Computed values

Sr₂Au₇Sb (space group #115) / HSE06 / calculated band gap E_g 0.00 eV
Ba₂LaV₃O₁₁ (space group #14) / r2SCAN / energy above the convex hull 6 meV per atom / energy of cohesion 6.26 eV per atom / density 4.61 g/cc
Ca₂Cu₃Ga₆ (space group #189) / r2SCAN+rVV10 / work of adhesion to a (0001) sapphire substrate from r2SCAN with rVV10 dispersion 1.73 J m⁻² / interfacial energy γ_int on a sapphire(0001) substrate calculated with r2SCAN+rVV10 1.64 J m⁻² / wetting ratio on sapphire(0001) (r2SCAN+rVV10) 0.69
CuFe₂GeC₂O₄F₁₂(110) (space group #15) / r2SCAN+U+rVV10 (remark: may be polar) / surface energy per unit area 0.52 J m⁻²
palladium(II) disulfate (space group #118) / HSE06 / calculated band gap E_g 1.53 eV
Ag₆InSb (space group #25) / r2SCAN / resistivity–mean free path product along the worst axis 17.0 ×10⁻¹⁶ Ω m²
C₁₈H₅₄B₂P₂Si₄ (space group #2) / r2SCAN+rVV10 shifted to the HSE06 gap / 589 nm refractive index along an indicatrix axis inclined at 40° to a 1.65 / refractive index at 589 nm in a direction 6° from the b axis 1.65 / principal index of refraction at λ = 589 nm with vibration direction 32° from c 1.67
Pd₂Be₁₇(202̄1) (space group #187) / r2SCAN / surface energy per unit area 1.82 J m⁻²
CaAl2S4 (space group Cccm), at 300 K / r2SCAN / κ_L 3.4 W m-1 K-1 / isotope-pure lattice thermal conductivity (LTC) 3.4 W m-1 K-1 / κ_ph with boundary scattering for 100 nm grains 2.7 W m-1 K-1 / thermal diffusivity due to phonons 2.1 mm²/s / C_V 1.62 MJ/(m³ K) / anharmonic phonon linewidth as a percentage of phonon frequency (weighted by heat capacity) 1.7
Hf7N7Te3 (space group P-3) / r2SCAN / density 10.12 g/cc / energy of cohesion 6.61 eV per atom / N(E_F) 0.142 per eV per atom
lawrencite (iron(II) chloride) (space group #166) / PBE / net spin moment 1.33 μB per atom; vs measured: saturation moment per atom = 1.467 μB (single crystal, in a saturating field, 4.2 K, saturation magnetisation above the metamagnetic transition)
MnV₃S₈ (space group #186) / r2SCAN / V NQCC (absolute value) 3.85 MHz / maximum vanadium nuclear quadrupole resonance (NQR) frequency 0.819 MHz